r2SCAN predicts that TiCu₉ intermetallic (space group C2/m) has a Ti 3d contribution to N(EF) in states per eV per Ti atom of 1.51 and a Cu 3d contribution to N(EF) in states per eV per Cu atom of 0.12.
HSE06 gives MgB4O5(OH)4·7H2O (space group P-1) a computed band gap Eg of 7.15 eV.
r2SCAN predicts that Zr2CoN (space group Cmcm) has a n(Zr 4d) per atom summed over filled states of 2.8, a normalized first moment of the occupied Zr 4d projected density of states about EF of -2.95 eV, a n(Co 3d) per atom summed over filled states of 7.9, a normalized first moment of the occupied Co 3d projected density of states about EF of -2.32 eV, a n(N 2p) per atom summed over filled states of 4.1 and a normalized first moment of the occupied N 2p projected density of states about EF of -5.06 eV.
r2SCAN predicts that SrPt2In7 (space group I4/mmm) has an imaginary part of the dielectric constant due to interband transitions at 3 eV of 9.5 and an imaginary part of the dielectric constant due to interband transitions at 5 eV of 3.9.
r2SCAN+D3(BJ) gives C₂H₅N₃O₃ (space group Cc) (under 2 GPa) an atomic volume of 7.5 Å^3/atom. In experiments on C2H5N3O3 (Cc) at ambient pressure, the volume is 8.42 Å³/atom (77 K, diffraction).
r2SCAN gives the neutral Te vacancy in BeZn₂Se₂Te (space group P3m1) (24-atom supercell, referenced to the pure elements) a defect formation energy of 3.94 eV.
r2SCAN gives the iridium germanide Ir₃Ge₇ (space group Im-3m) a real permittivity ε′ at 633 nm of 15 and an imaginary part of the dielectric function at 633 nm of 19.
r2SCAN predicts that Pd₁₂CuSn₃ intermetallic (space group P4/mmm) has an imaginary part of the dielectric constant due to interband transitions at 0.5 eV of 88, an imaginary part of the dielectric constant due to interband transitions at 0.75 eV of 60, an imaginary part of the dielectric constant due to interband transitions at 1 eV of 42, an imaginary part of the dielectric constant due to interband transitions at 1.25 eV of 43, an imaginary part of the dielectric constant due to interband transitions at 1.5 eV of 41 and an imaginary part of the dielectric constant due to interband transitions at 2 eV of 24.
r2SCAN gives Ca₂Ag₂Zn₁₅ intermetallic (space group R-3m) an average Bader volume of Ca of 13.9 Å3, an average Bader volume of Ag of 19.1 Å3 and an average Bader volume of Zn of 16.0 Å3.
r2SCAN+U predicts that the strontium manganese oxide SrMn₇O₁₂ (space group Im-3) (remark: metallic, and in good metals electrons carry most of the heat) has a B/G of 2.40, a compressional wave velocity of 7.54 km s⁻¹, a transverse sound velocity of 3.90 km s⁻¹, an average elastic wave velocity vm of 4.37 km s⁻¹, a Debye temp. of 599 K and a minimum lattice thermal conductivity of 1.8 W/m-K.
r2SCAN+U gives the magnesium iron oxide Mg₃Fe₂O₇ (space group Cmc2₁) an electron effective mass along c of 10 mₑ, an electron effective mass along [100] of 17 mₑ and an electron effective mass along [010] of 47 mₑ.
r2SCAN predicts that Bi₃AsO₇ (space group P-1) has a ΔHf of -1.31 eV atom⁻¹.
r2SCAN predicts that the scandium platinum aluminum silicide Sc₂Pt₄AlSi₃ (space group P-4m2) has a g(EF) of 0.50 per eV per atom.
r2SCAN gives MgAl₂TeS₆ (space group C2/c) (at a temperature of 300 K) a median mean free path of heat carriers of 53 nm, a median vg of heat-carrying phonons of 2.7 km s⁻¹ and a median lifetime of heat-carrying phonons of 17 ps.
r2SCAN+rVV10 predicts that the palladium platinum selenide PdPtSe₄ (space group P2/m) has an imaginary part of the dielectric constant due to interband transitions at 3 eV of 13 and an imaginary part of the dielectric constant due to interband transitions at 5 eV of 4.2.
r2SCAN and HSE06 gives Er₂CuGe₄O₁₂ (space group P-1) an electronic contribution to the dielectric constant of 3.23, an ionic dielectric constant of 4.97, an optical refractive index of 1.80, a n_max − n_min of 0.069, a normal-incidence reflectivity from ε∞ of 0.081 and an electronic polarizability of 25.1 Å³ per formula unit.